Computed values

| formula | space group | theory | bulk modulus [GPa] | measured |
|---|---|---|---|---|
| SrNb6O16 | No. 38 | r2SCAN meta-GGA | 179 | - |
| Mo3Al2C | P4132 | r2SCAN meta-GGA | 239 | bulk modulus = 222 GPa (give or take 15, at 293 K, by x-ray diffraction under pressure, on a polycrystal) |